Formula & Space group & Case & lab value & Functional & Remark & Highest zone-center phonon [cm⁻¹] \\
\hline
BaMgS$_2$O$_8$ & R-3 & ε$_{biax}$ = -1.2% in the (10-10) plane & - & DFT (r2SCAN) & without LO-TO splitting & 1172 \\
LiMgPtP & F-43m & - & - & rev-vdW-DF2 & without LO-TO splitting & 356 \\
Ag$_3$NbTe$_2$S$_2$ & Cmm2 & - & - & r2SCAN+rVV10 & without LO-TO splitting & 390 \\
Zn2Ge3O8 & C2/m & - & - & MACE-MPA-0 (machine-learned potential) & without LO-TO splitting & 693 \\
ScIr$_2$Ga & Fm-3m & - & - & SevenNet-l3i5 (machine-learned potential) & without LO-TO splitting & 226 \\
Mg2Cd3S3Se2 & R3m & +3% biaxial strain in the (0001) plane, other dimensions held & - & DFT (r2SCAN) & without LO-TO splitting & 344 \\
CdC10N2H8I2 & Cmmm & - & - & r2SCAN+rVV10 & has imaginary modes; without LO-TO splitting & 3205 \\
Bi$_3$AlO & Pm-3m & - & - & hybrid DFT (HSE06) & without LO-TO splitting & 120 \\
cubic BaTiO3 & Pm-3m & - & BaTiO3 (P4mm): highest zone-centre phonon 515 cm⁻¹ (single crystal, Raman) & DFT (r2SCAN) & has imaginary modes; without LO-TO splitting & 473 \\
zinc-blende BeTe & - & - & BeTe (F-43m): highest zone-centre phonon 461 cm⁻¹ (film, Raman scattering) & DFT (r2SCAN) & without LO-TO splitting & 456 \\
MgZrCu$_4$ & F-43m & - & - & DFT (PBEsol) & without LO-TO splitting & 314 \\
Ba$_4$SrO$_5$ & I4/m & - & - & rigid-ion Morse (force field) & without LO-TO splitting & 384 \\
Zr$_3$Ti$_3$Ge$_2$P & P-62m & - & - & DFT (PBEsol) & without LO-TO splitting & 422 \\
Sc$_4$Ir$_3$ & R-3m & - & - & SevenNet-l3i5 (machine-learned potential) & without LO-TO splitting & 227 \\
Cd$_3$Zn$_3$S$_2$Se$_4$ & P3m1 & - & - & SevenNet-0 (machine-learned potential) & without LO-TO splitting & 268 \\
SnSe$_2$ & I-42d & - & - & PET-OMat-S (machine-learned potential) & without LO-TO splitting & 230 \\